Computed values

Experiment gives ZnSnAsP (alloy, I-42d) a thermal conductivity of 2.3 W/(m K) (300 K, flash thermal diffusivity).
Q: What does Boltzmann equation in r2SCAN give for ZnSnAsP (I2_12_12_1)?
A: The share of the lattice thermal conductivity that is tunnelling between modes at 300 K by the Boltzmann equation in r2SCAN is 0.39 %, the ratio of the best direction's lattice thermal conductivity to the worst's at 300 K by the Boltzmann equation in r2SCAN is 1.10, the lattice thermal conductivity in its worst direction at 300 K by the Boltzmann equation in r2SCAN is 22.66 W/(m K), the mean width of the phonons, as a share of their frequency, at 300 K by the Boltzmann equation in r2SCAN is 0.86 % and the mean lattice thermal conductivity in r2SCAN at 300 K is 23.9 W/(m K).

Q: What does Boltzmann equation in r2SCAN give for ZnInGaO4 (zinc indium gallium oxide) (R3m)?
A: The share of the lattice thermal conductivity that is tunnelling between modes at 300 K by the Boltzmann equation in r2SCAN is 0.99 %, the ratio of the best direction's lattice thermal conductivity to the worst's at 300 K by the Boltzmann equation in r2SCAN is 1.51, the lattice thermal conductivity in its worst direction at 300 K by the Boltzmann equation in r2SCAN is 16.72 W/(m K), the mean width of the phonons, as a share of their frequency, at 300 K by the Boltzmann equation in r2SCAN is 1.37 % and the mean lattice thermal conductivity in r2SCAN at 300 K is 22.4 W/(m K).

Task: estimate the Boltzmann equation in r2SCAN+rVV10 result for La3AgSnSe7 (P63).
Answer: share of the lattice thermal conductivity that is tunnelling between modes at 300 K by the Boltzmann equation in r2SCAN 13.88 %, ratio of the best direction's lattice thermal conductivity to the worst's at 300 K by the Boltzmann equation in r2SCAN 1.44, lattice thermal conductivity in its worst direction at 300 K by the Boltzmann equation in r2SCAN 1.00 W/(m K), mean width of the phonons, as a share of their frequency, at 300 K by the Boltzmann equation in r2SCAN 1.78 % and mean lattice thermal conductivity at 300 K by the Boltzmann equation in r2SCAN 1.15 W/(m K)

Q: What does Boltzmann equation in r2SCAN+rVV10 give for Ag3AuIn2Ga2Te8 (P2)?
A: The share of the lattice thermal conductivity that is tunnelling between modes at 300 K by the Boltzmann equation in r2SCAN is 26.00 %, the ratio of the best direction's lattice thermal conductivity to the worst's at 300 K by the Boltzmann equation in r2SCAN is 1.26, the lattice thermal conductivity in its worst direction at 300 K by the Boltzmann equation in r2SCAN is 0.40 W/(m K), the mean width of the phonons, as a share of their frequency, at 300 K by the Boltzmann equation in r2SCAN is 6.00 % and the mean lattice thermal conductivity at 300 K by the Boltzmann equation in r2SCAN is 0.46 W/(m K).